DFT results

VCu$_{3}$Te$_{3}$Se in R3m by r2SCAN meta-GGA → 3d orbital population per Cu atom (occupied states) 9.7, centroid of the occupied Cu 3d PDOS (E$_{VBM}$ = 0) -2.83 eV, 3d orbital population per V atom (occupied states) 4.0, centroid of the occupied V 3d PDOS (E$_{VBM}$ = 0) -2.25 eV, 5s orbital population per Te atom (occupied states) 1.8, centroid of the occupied Te 5s PDOS (E$_{VBM}$ = 0) -11.62 eV
Y3IrAu2In3 in P-62m, (10-10) surface, 6.6 Å film by DFT (PBEsol) → surface energy 1.4 J/m²
CaYPtGa in Amm2 by r2SCAN meta-GGA → principal EFG component V$_{zz}$ at the Ca site -1.86 ×10²¹ V/m², asymmetry parameter η of the Ca EFG tensor 0.39, modulus of the calcium nuclear quadrupole coupling e²Qq/h 1.84 MHz, highest Ca NQR frequency 0.388 MHz, principal EFG component V$_{zz}$ at the Y site -5.39 ×10²¹ V/m², asymmetry parameter η of the Y EFG tensor 0.31
Pd$_{4}$VNb in Pmmm by r2SCAN meta-GGA → bulk resistivity times mean free path along the axis where the product is largest 22.8 ×10⁻¹⁶ Ω m²
AlAg$_{2}$Ca$_{3}$ in P4/mmm by HSE06 hybrid DFT → minimum optical phonon frequency ω$_{min}$ at the Γ point (imaginary modes negative) 59.02 cm-1
Cu$_{7}$Zn in Fm-3m by PET-OMat-S (machine-learned potential) → formation enthalpy 0.0 eV atom⁻¹
CdBaAsF in P4/nmm by r2SCAN meta-GGA (remark: doubtful) → c-axis length 9.577 Å; vs experimental value: c = 9.547 Å (powder)
Sc$_{6}$SiSe$_{5}$ in C2/m by r2SCAN meta-GGA (remark: metallic, and in good metals electrons carry most of the heat) → Wiedemann–Franz estimate of κ$_{e}$ at T = 300 K 25 W/mK, ratio of bulk modulus to shear modulus 1.63, longitudinal sound velocity 5.68 km/s, speed of sound (transverse waves) 3.30 km/s, mean sound speed 3.67 km/s, Debye temperature θ$_{D}$ 399 K, minimum lattice contribution to the thermal conductivity 0.91 W/mK
Bi$_{2}$ScSr in R-3m by r2SCAN+rVV10 → interband part of Im ε(ω) at a photon energy of 0.5 eV 6.1, interband part of Im ε(ω) at a photon energy of 0.75 eV 18, interband part of Im ε(ω) at a photon energy of 1 eV 17, interband part of Im ε(ω) at a photon energy of 1.25 eV 11, interband part of Im ε(ω) at a photon energy of 1.5 eV 11, interband part of Im ε(ω) at a photon energy of 2 eV 10
MgTaTeO6 in P-31c by r2SCAN meta-GGA → formation enthalpy -2.1 eV atom⁻¹
Cu$_{3}$La$_{5}$ in P4/mmm by r2SCAN meta-GGA → shear modulus 20.7 GPa, Young's modulus 53.1 GPa, Poisson's ratio 0.29, density ρ 6.62 g/cm3, inverse volume compressibility 41.0 GPa, A$_{U}$ 0.07
Al$_{2}$Zn$_{2}$Ti$_{3}$ in Immm by r2SCAN meta-GGA → Drude plasma energy ħΩ_p 2.57 eV, √⟨v_F²⟩ 2.91 ×10⁵ m/s, ρ$_{0}$ × λ 23.8 ×10⁻¹⁶ Ω m², minimum unscreened plasma frequency 2.18 eV, max. plasma freq. 3.03 eV, electrical resistivity times electron mean free path (ρ·λ) for transport along the best axis 18.2 ×10⁻¹⁶ Ω m²
TiN(001) on Ta2Si(101) (CuAl2 structure) by r2SCAN+rVV10 → work of separation 3.02 J/m², work of adhesion (lesser of the work of separation and twice the metal surface energy) 3.02 J/m², Young's contact angle 46 °, equilibrium interfacial distance d$_{0}$ 2.00 Å
ScNb0.5Ta0.5O4 in P2/c, random alloy by HSE06 hybrid DFT → computed energy gap including spin-orbit interaction 5.29 eV, computed bandgap bowing coefficient b 0.80 eV
AlIrRuTi in F-43m by r2SCAN meta-GGA → Ru–Al nearest-neighbor distance 2.62 Å, Ti–Ir nearest-neighbor distance 2.62 Å, Ti–Ru nearest-neighbor distance 2.62 Å
BiVO4 in Pbcn, interstitial Bi by r2SCAN with HSE06 band edges → transition level ε(5+/3+) measured from the VBM 1.01 eV, transition level ε(5+/3+) measured down from the CBM 2.72 eV, transition level ε(3+/1+) measured from the VBM 2.70 eV, transition level ε(3+/1+) measured down from the CBM 1.03 eV, transition level ε(1+/0) measured from the VBM 2.80 eV, transition level ε(1+/0) measured down from the CBM 0.93 eV
Cr$_{3}$GaMn$_{2}$O$_{8}$ in R-3m by r2SCAN+U → average manganese spin moment with its induced spin polarisation included 5 μ_B, average chromium spin moment with its induced spin polarisation included 3 μ_B
InBa$_{3}$P$_{3}$ in Cmce by r2SCAN+rVV10 → electron density-of-states effective mass 0.65 mₑ, effective density of states in the conduction band at 300 K 1.3e+19 cm^-3, E$_{CB2}$ − E$_{CB1}$ 0.43 eV, hole effective mass m$_{h}$* 1.1 mₑ, density-of-states mass m$_{d}$* for holes 2.4 mₑ, valence-band effective DOS at 300 K 9.2e+19 cm^-3
FeZrGe3 in Pbcm by r2SCAN meta-GGA → largest magnetic moment from the spin density integrated over an atomic sphere 2.41 μ_B, min E(other magnetic orders) − min E(altermagnetic orders) -129 meV per magnetic atom
Ag$_{2}$RuLa$_{5}$ in Pbam by r2SCAN meta-GGA → principal EFG component V$_{zz}$ at the Ru site 17.4 ×10²¹ V/m², asymmetry parameter η of the Ru EFG tensor 0.24, modulus of the ruthenium nuclear quadrupole coupling e²Qq/h 194 MHz, highest Ru NQR frequency 57.5 MHz, principal EFG component V$_{zz}$ at the Ag site 4.88 ×10²¹ V/m², asymmetry parameter η of the Ag EFG tensor 0.92
Mn$_{3}$Fe$_{2}$SbP$_{6}$O$_{24}$ in P1 by r2SCAN+U → 24 component of the elastic stiffness tensor in Voigt notation 6.3 GPa, 25 component of the elastic stiffness tensor in Voigt notation 15.0 GPa, 26 component of the elastic stiffness tensor in Voigt notation -3.9 GPa, 34 component of the elastic stiffness tensor in Voigt notation 0.4 GPa, 35 component of the elastic stiffness tensor in Voigt notation 19.5 GPa, 36 component of the elastic stiffness tensor in Voigt notation 4.0 GPa
Rb2HgB9Se9 in P-1 by r2SCAN meta-GGA → electron density-of-states effective mass 0.72 mₑ, effective density of states in the conduction band at 300 K 1.5e+19 cm^-3, E$_{CB2}$ − E$_{CB1}$ 0.19 eV, hole effective mass m$_{h}$* 2.8 mₑ, density-of-states mass m$_{d}$* for holes 4.7 mₑ, valence-band effective DOS at 300 K 2.6e+20 cm^-3
ZnAsF$_{7}$ in Imma by r2SCAN meta-GGA → c$_{v}$ at 298 K 0.647 J/(g K)
Sr2AlSbO5 in Pca21 by r2SCAN meta-GGA → density ρ 4.65 g/cm3, formation energy with respect to competing phases 36 meV per atom, cohesive energy (E$_{coh}$) 5.41 eV atom⁻¹